Computed values

We ran DFT (r2SCAN) on zinc sulfide (ZnS) (space group P3m1) (remark: signs depend on the cell's orientation) and found that its Pockels coefficient r33 is -2.06 pm/V, its Pockels coefficient r22 is 1.11 pm/V, its Pockels coefficient r13 is 1.00 pm/V and its Pockels coefficient r51 is 1.00 pm/V.

When MnRh2Ir (space group P4/mmm) is calculated with DFT (r2SCAN), the incompressibility is 246 GPa.

When CaAgP (space group P-62m) is calculated with DFT (r2SCAN), the principal EFG component Vzz at the Ca site is 0.98 ×10²¹ V/m², the electric field gradient asymmetry η at the calcium nucleus is 0.33, the absolute value of eQV_zz/h at the calcium nucleus is 0.970 MHz, the position of the highest-frequency peak in the calcium NQR spectrum is 0.206 MHz and the principal EFG component Vzz at the Ag site is 3.37 ×10²¹ V/m².

When an InSe(0001) (R3m)/GeTe(111) (Fm-3m) junction is calculated with r²SCAN+rVV10 with HSE06 band edges, the valence band discontinuity ΔEv (positive if higher in the film) is -1.18 eV and the conduction band discontinuity ΔEc (positive if higher in the film) is -0.33 eV.

We ran DFT (r2SCAN) on Pb2ZrTiO6 (space group P4mm) and found that its centre wavenumber of the strongest Raman band is 52 1/cm, its percentage contribution of the strongest mode to the total integrated Raman intensity is 28, its absolute Raman scattering efficiency of the strongest line is 880 ×10⁻⁹ per cm per sr, its sum of the scattering efficiencies of all Raman lines is 3200 ×10⁻⁹ per cm per sr and its average high-frequency dielectric constant ε∞ is 5.77. Experimentally, PbZr0.5Ti0.5O3 (perovskite, P4mm) has an electronic permittivity of 5.64 (film, spectroscopic ellipsometry).

We ran DFT (r2SCAN) on Co4AuAl5 (space group P4/mmm) and found that its DOS at EF with SOC is 0.24 per eV per atom.

We ran r²SCAN+rVV10 on a-In2O3-HfO2-Al2O3 (40 mol% HfO2 and 14.4 mol% Al2O3, balance In2O3) (remark: a learned potential made the glass) and found that its harmonic lattice specific heat CV at 100 K is 0.152 J g⁻¹ K⁻¹, its harmonic lattice specific heat CV at 150 K is 0.224 J g⁻¹ K⁻¹, its harmonic lattice specific heat CV at 200 K is 0.280 J g⁻¹ K⁻¹, its harmonic lattice specific heat CV at 250 K is 0.323 J g⁻¹ K⁻¹, its harmonic lattice specific heat CV at 300 K is 0.354 J g⁻¹ K⁻¹ and its harmonic lattice specific heat CV at 400 K is 0.394 J g⁻¹ K⁻¹.

When TlPaSe3 (space group R-3) is calculated with r²SCAN+rVV10, the energy above the hull (EAH) is 12 meV atom⁻¹, the atomization energy per atom is 4.66 eV per atom, the mass density is 6.88 g/cm3 and the heat of formation with spin-orbit effects included is -1.182 eV per atom.

We ran HSE06+SOC on n-type conduction in layered perovskite La2Ag2Ti3O10 and found that its thermoelectric power at 600 K and a carrier density of 1e+18 cm⁻³ is -525 μV K⁻¹, its thermoelectric power at 600 K and a carrier density of 1e+19 cm⁻³ is -327 μV K⁻¹, its thermoelectric power at 600 K and a carrier density of 1e+20 cm⁻³ is -133 μV K⁻¹ and its thermoelectric power at 600 K and a carrier density of 1e+21 cm⁻³ is -62 μV K⁻¹.

We ran r²SCAN+rVV10 shifted to the HSE06 gap on NaPdPSe4 (space group I4/mcm) and found that its static refractive index n(0) is 2.56, its high-frequency dielectric constant is 6.56, its index of refraction at 589 nm is 2.89, its Δn (long-wavelength limit) is 0.594, its birefringence at 589 nm is 0.909 and its optical absorption edge at 1 μm⁻¹ (direct transitions only) is 2.45 eV.

When cerium monosulfide (CeS) (space group Fm-3m) is calculated with DFT (r2SCAN), the G-modulus is 44.9 GPa, the E is 112 GPa, the Poisson's coefficient ν is 0.25, the mass density is 5.84 g/cm3, the hydrostatic bulk modulus is 75.2 GPa and the universal anisotropy factor AU is 2.0. Measurements on it find a density of 5.9 g/cm³ (cubic, 293 K) and a bulk modulus of 82 GPa (powder, isothermal, static compression).

When RhPt2Zn (space group Cmmm) is calculated with DFT (r2SCAN), the average Bader charge of Rh is 0.09 e, the average Bader charge of Pt is -0.40 e and the average Bader charge of Zn is 0.71 e.

When Ru5CuAl6 (space group Immm) is calculated with DFT (r2SCAN), the R at λ = 450 nm is 43 %, the R at λ = 550 nm is 44 %, the R at λ = 633 nm is 45 % and the R at λ = 650 nm is 45 %.

We ran r²SCAN+U on ZnNi3O4 (space group Pm-3m) (temperature: 300) and found that its Γ_4ph/Γ_total of heat-carrying phonons at 300 K (r2SCAN+U, BTE) is 7.0 % and its MFP above which phonons contribute half of κL at 300 K from the Boltzmann transport equation with r²SCAN+U is 271.1 nm.

When P3121 AlPO4(0001) on P41212 SiO2(101) is calculated with r²SCAN+rVV10, the smallest cross-interface atomic separation is 1.66 angstrom.

When Ba2N2Se (space group C2/c) is calculated with r²SCAN+rVV10, the average atomic basin volume of barium from Bader analysis is 27.2 Å³, the average atomic basin volume of nitrogen from Bader analysis is 16.5 Å³ and the average atomic basin volume of selenium from Bader analysis is 40.0 Å³.

When SrFe7Sc15InS32 (space group Cm) is calculated with DFT (r2SCAN), the maximum atomic magnetic moment μ_max is 3.36 Bohr magnetons, the magnetisation μ0M is 0.04 T and the energy by which FM order is favored over the best competing order is -22 meV per magnetic atom.

We ran hybrid DFT (HSE06) on FeRu3Ir4 (space group C2/m) and found that its calculated band gap Eg is 0.0 eV.

We ran DFT (r2SCAN) on Ti2CuB2 (space group Cmmm) and found that its lightness in the CIE L*a*b* color space is 75, its CIELAB a* is -4, its b* coordinate in CIELAB colour space is 6 and its colour coordinate C* (CIELAB) is 7.

When La2Pt6GeB (space group I4mm) is calculated with DFT (r2SCAN), the unscreened Drude plasma frequency ħω_p is 3.81 eV, the lowest bare plasma energy over all polarisations is 3.23 eV, the position of the lowest plasmon resonance is 12.83 eV, the plasmonic quality factor −ε1/ε2 at 633 nm is 0.22, the solar energy absorption of an opaque layer is 42 % and the VLT (10 nm film) is 22 %.

When CoRhPd (space group Cmcm) is calculated with r²SCAN+SOC, the orbital moment μL of Co for b-axis magnetisation is 0.084 Bohr magnetons and the orbital moment μL of Pd for b-axis magnetisation is 0.030 Bohr magnetons.

We ran DFT (r2SCAN) on BaCa2MgNi (space group P4/mmm) and found that its magnetisation μ0M is 0.053 T and its spin polarisation at the Fermi level is 26 %.

We ran vdW-DF3-opt1 on α-tin monosulfide (remark: doubtful: it relaxed to a cell whose proportions differ from the given one's by over 8%) and found that its mean atomic volume is 24 Å3/atom. As measured, it has a volume of 24.19 Å³/atom (diffraction).

We ran r²SCAN+rVV10 on Ca2Sn3Bi3 (space group P-62m) and found that its ħω_p is 3.09 eV, its root-mean-square Fermi velocity is 5.55 ×10⁵ m/s, its figure of merit ρ0λ is 30.6 ×10⁻¹⁶ Ω m², its lowest plasma frequency ωp is 2.66 eV, its largest principal plasma frequency is 3.82 eV and its best-axis ρλ is 20.8 ×10⁻¹⁶ Ω m².

When SrIr2GaSn (space group P4/nmm) is calculated with DFT (r2SCAN), the C11 is 174 GPa, the C12 is 80.8 GPa, the C13 is 101 GPa, the C33 is 163 GPa, the C44 is 24.9 GPa and the C66 is 38.0 GPa.

When HfSnSe4 (space group C2/m) is calculated with r²SCAN+D3(BJ), the formation enthalpy is -0.9 eV per atom.

When Y3ScZn2 (space group P4/mmm) is calculated with DFT (r2SCAN), the R at λ = 450 nm is 48 %, the R at λ = 550 nm is 48 %, the R at λ = 633 nm is 45 % and the R at λ = 650 nm is 45 %.

When SrNi2Si2 (space group I4/mmm) is calculated with DFT-PBEsol, the mean density of states in a window of roughly ±0.2 eV centred on EF is 0.611 states/eV per atom, the polycrystalline shear modulus in the Voigt-Reuss-Hill approximation is 54.45 GPa, the Young's modulus (Voigt–Reuss–Hill average) is 136.0 GPa, the elastic stiffness c11 is 196.8 GPa, the elastic stiffness c12 is 44.21 GPa and the elastic stiffness c13 is 61.22 GPa.

We ran r²SCAN+U on La3Al2VO9 (space group C2/m) and found that its band gap pressure coefficient is -7.7 meV/GPa, its calculated slope of Eg versus the natural logarithm of volume is 1.58 eV, its calculated hydrostatic deformation potential of the lowest direct gap (dE/d ln V) is 1.53 eV, its log-log slope of magnetic moment versus volume is 0.16 and its hydrostatic bulk modulus is 204 GPa.

When the (001) face of GdCBr (space group C2/m) (outermost layer Br, subsurface Gd) is calculated with r²SCAN+rVV10, the work function Φ is 4.6 eV.

When Fe2NiCu (space group P4mm) is calculated with DFT (r2SCAN), the lightness in the CIE L*a*b* color space is 82, the CIELAB a* is 1, the b* coordinate in CIELAB colour space is 6 and the colour coordinate C* (CIELAB) is 6.

We ran r²SCAN+SOC on FeCoPt2 (space group Pmm2) and found that its magnetocrystalline energy is 0.15 meV per magnetic atom, its hardness parameter κ is 0.81, its theoretical limit of the magnetic energy product (BH)_max is 336 kJ/m³ and its spin part of the magnetisation is 1.30 T.